Simulation summary

At the WC level, LiF (P = 12 GPa) (remark: doubtful) shows a hole eff. mass (directional harmonic avg.) of 2.219 m_e.
According to PBEsol, In4Ga2P3As3 in Cm (biaxially strained by -0.5% in the (001) plane) (remark: doubtful: the gap is so narrow that the bands may be inverted) has a hole eff. mass (directional harmonic avg.) of 0.056 m_e.
At the LDA level, YAlN2 in P3m1 shows a hole eff. mass (directional harmonic avg.) of 1.901 m_e.
According to PBE, rhombohedral GeSe (remark: doubtful: the gap is so narrow that the bands may be inverted) has a hole eff. mass (directional harmonic avg.) of 0.236 m_e.
At the r²SCAN level, MgZnIn4O8 in F-43m (remark: doubtful) shows a hole eff. mass (directional harmonic avg.) of 1.716 m_e.
At the PBEsol level, GaBNP in P3m1 (biaxially strained by -1.5% in the (0001) plane) shows a hole eff. mass (directional harmonic avg.) of 0.396 m_e, a polycrystalline shear modulus in the Voigt-Reuss-Hill approximation of 123.2 GPa, an aggregate Young's modulus Y (VRH) of 302.4 GPa, an elastic constant C11 of 384.6 GPa and an elastic constant C12 of 99.83 GPa.
Experiment gives CdGa2S4 (I-4) a hole mass of 0.59 m_e (single crystal, 10 K, analysis of measured exciton spectra). According to LDA, cadmium thiogallate (CdGa2S4) has a hole eff. mass (directional harmonic avg.) of 0.413 m_e.
At the PBE level, Ge3Si3N8 in P-6 (remark: doubtful) shows a hole eff. mass (directional harmonic avg.) of 4.410 m_e.
According to LDA, As2Se3 in C2/m has a hole eff. mass (directional harmonic avg.) of 0.194 m_e.
At the rSCAN level, AlBNP in P3m1 (+1% [11-20] uniaxial strain, lateral dimensions fixed) shows a hole eff. mass (directional harmonic avg.) of 0.374 m_e.
According to WC, rock-salt SrSe (biaxially strained by +2% in the (001) plane) has a hole eff. mass (directional harmonic avg.) of 0.411 m_e.
Measurements on unstrained SiC (3C, F-43m) find a hole mass of 0.45 m_e. At the rSCAN level, zinc-blende SiC (+2.4% [110] uniaxial strain, lateral dimensions fixed) shows a hole eff. mass (directional harmonic avg.) of 0.476 m_e, a strain energy of 9.465 meV/atom and a tension-positive uniaxial stress of 12.08 GPa.
According to PBE+U, delafossite ScCuO2 in R-3m (remark: doubtful) has a hole eff. mass (directional harmonic avg.) of 1.528 m_e.
When GaP (F-43m) is measured, the hole mass is 0.5 m_e (mean value). According to PBEsol, GaP has a hole eff. mass (directional harmonic avg.) of 0.206 m_e.
At the PBEsol level, FeSeS in Pmn21 shows a hole eff. mass (directional harmonic avg.) of 0.750 m_e.
At the PBEsol level, Li8SnO6 in R-3 (remark: doubtful) shows a hole eff. mass (directional harmonic avg.) of 1.936 m_e.
At the PBE level, LiAlIr4O8 in F-43m (remark: doubtful) shows a hole eff. mass (directional harmonic avg.) of 3.301 m_e.
At the rVV10 level, PbCdPF in P4/nmm (remark: doubtful) shows a hole eff. mass (directional harmonic avg.) of 0.677 m_e.
At the mBJ level, InAlP2 in P3m1 (constrained to the GaAlP2 lattice) shows a hole eff. mass (directional harmonic avg.) of 0.417 m_e.
At the PBE level, a sheet of Al5GaSe3S3 (remark: doubtful) shows a hole eff. mass (directional harmonic avg.) of 2.992 m_e.
According to PBEsol, InScO3 in Cm (on the lattice of InGaO3) has a hole eff. mass (directional harmonic avg.) of 1.691 m_e.
According to r²SCAN, AlBAs2 in P-4m2 ((001) plane strained biaxially by +2%, remaining dimensions unchanged) has a hole eff. mass (directional harmonic avg.) of 0.223 m_e, a strain energy of 9.297 meV/atom and an average in-plane stress (σ_xx + σ_yy)/2 (tensile > 0) of 4.048 GPa.
According to r²SCAN, wurtzite BeTe in P63mc has a hole eff. mass (directional harmonic avg.) of 0.360 m_e.
In experiments on unstrained ZnS (P63mc), the hole mass is 0.49 m_e (in the basal plane, top). According to r²SCAN, wurtzite ZnS (biaxially strained by -2% in the (11-20) plane) has a hole eff. mass (directional harmonic avg.) of 0.455 m_e.
According to r²SCAN, KAs4O6Br in P6/mmm has a hole eff. mass (directional harmonic avg.) of 1.083 m_e.
At the r²SCAN level, wurtzite BP (P = 2 GPa) shows a hole eff. mass (directional harmonic avg.) of 0.344 m_e.
Measurements on ZnO (wurtzite, P63mc) find a hole mass of 0.58 m_e. At the BLYP level, zinc-blende ZnO shows a hole eff. mass (directional harmonic avg.) of 0.383 m_e.
According to PBE, ScAl2GaN4 in R-3m has a hole eff. mass (directional harmonic avg.) of 0.695 m_e.
According to PBE, HgZnS2 in P3m1 (+2% biaxial strain in the (11-20) plane) has a hole eff. mass (directional harmonic avg.) of 0.167 m_e.
At the LDA level, wurtzite AlN in P63mc shows a hole eff. mass (directional harmonic avg.) of 0.651 m_e.
According to PBE+D3(BJ), W2SSe3 in Pmn21 (-2.25% biaxial strain in the (001) plane, other dimensions held) has a hole eff. mass (directional harmonic avg.) of 0.890 m_e, a strain energy of 16.48 meV/atom and an average in-plane stress (σ_xx + σ_yy)/2 (tensile > 0) of -6.280 GPa.
When CuAlO2 (R-3m) is measured, the hole mass is 0.6 m_e (delafossite 3R, single crystal, in the basal plane, 300 K, ARPES). At the LDA level, delafossite CuAlO2 in R-3m (remark: doubtful) shows a hole eff. mass (directional harmonic avg.) of 2.497 m_e.